formula & symmetry & system & theory & remark & mean atomic volume [Å3/atom] & expt. \\
\hline
LaAlGa$_2$O$_6$ & R$\bar{3}$, no. 148 & - & r2SCAN meta-GGA & - & 12.4 & - \\
LiNiCr$_4$S$_8$ & F$\bar{4}$3m, no. 216 & - & r2SCAN meta-GGA & - & 17.3 & - \\
KEuZnS$_3$ & Cmcm, no. 63 & - & r2SCAN+rVV10 & - & 24.9 & - \\
KAg$_9$Zn$_2$ & I4$_1$/amd, no. 141 & - & r2SCAN meta-GGA & - & 19.1 & - \\
TlCmTe$_2$ & R$\bar{3}$m, no. 166 & - & r2SCAN+rVV10 & - & 35.2 & - \\
Ce3Pd6Sb5 & Pmmn & - & r2SCAN meta-GGA & - & 22.0 & volume = 21.58 Å³/atom (diffraction) \\
HfZrMoIr & F-43m & - & MACE-MPA-0 (machine-learned potential) & - & 17.8 & - \\
delafossite CuCoO2 & R-3m & - & r2SCAN meta-GGA & - & 9.8 & volume = 10.05 Å³/atom (diffraction) \\
MgAu$_6$Sb & P4/mmm, no. 123 & - & r2SCAN meta-GGA & - & 18.5 & - \\
beta-magnesium silicide & - & (111) biaxial strain, ε = +2% & SevenNet-0 (machine-learned potential) & - & 22.0 & unstrained Mg2Si (Fm-3m): volume = 21.22 Å³/atom (diffraction) \\
beta-beryllium oxide & - & +1% [110] uniaxial strain & Tersoff (force field) & - & 8.0 & unstrained BeO (P42/mnm): volume = 6.97 Å³/atom (diffraction) \\
YRh$_3$In$_2$ & P$\bar{3}$m1, no. 164 & - & r2SCAN meta-GGA & - & 17.5 & - \\
WFe3Si2 & P4/mmm & -0.75% uniaxial strain along [100] & DFT (PBEsol) & - & 11.0 & - \\
ZnLuGaSe$_2$STe & P1, no. 1 & - & r2SCAN meta-GGA & - & 27.3 & - \\
LiMg$_2$ReH$_6$ & R$\bar{3}$m, no. 166 & - & r2SCAN meta-GGA & - & 9.7 & - \\
LaMn$_2$Sb$_2$ & P$\bar{3}$m1, no. 164 & - & vdW-DF2 & - & 28.3 & - \\
Fe2CoPt6 & Fmmm & - & r2SCAN meta-GGA & - & 14.3 & - \\
Sn3SeS3 & Cmcm & - & r2SCAN+rVV10 & - & 24.8 & - \\
Nb$_4$MoSi$_2$P & I4/mcm, no. 140 & - & r2SCAN meta-GGA & - & 15.4 & - \\
La$_2$TcPt$_3$Si$_4$ & P$\bar{4}$m2, no. 115 & - & r2SCAN meta-GGA & - & 18.1 & - \\
Fe9O10 & P-1 & - & r2SCAN+U+rVV10 & - & 10.3 & - \\
gallium nitride (GaN) & P4$_2$/mnm, no. 136 & - & DFT (PBEsol) & - & 11.9 & GaN (P63mc): volume = 11.52 Å³/atom (diffraction) \\
Zn$_2$HfO$_4$ & C2/m, no. 12 & - & WC & - & 12.6 & - \\
K2NaI2Br & Immm & - & DFT (PBEsol) & - & 37.4 & - \\
Sc$_3$Ge$_2$ & R$\bar{3}$, no. 148 & - & r2SCAN meta-GGA & - & 20.9 & - \\
isoferroplatinum (FePt$_3$) & - & +0.8% [111] uniaxial strain & mBEEF & not the ground state & 14.2 & unstrained FePt3 (Pm-3m): volume = 14.42 Å³/atom (diffraction) \\
LaNbSe$_4$ & I4$_1$/a, no. 88 & - & TM & - & 28.1 & - \\
Rb$_2$GaPuCl$_6$ & P2$_1$/c, no. 14 & - & r2SCAN+U & - & 32.8 & - \\
CSe2 & P42/mnm & at 4 GPa & optB88-vdW & - & 23.0 & - \\
Sc$_5$Ni$_2$Cu & I4/mcm, no. 140 & - & r2SCAN meta-GGA & - & 18.5 & - \\
Bi$_2$S$_2$Se & C2/m, no. 12 & - & PET-OMAD-S+D3(BJ) (machine-learned potential) & - & 24.9 & - \\
bismuth antimonide (BiSb) & R$\bar{3}$m, no. 166 & - & r2SCAN+D4 & - & 34.6 & - \\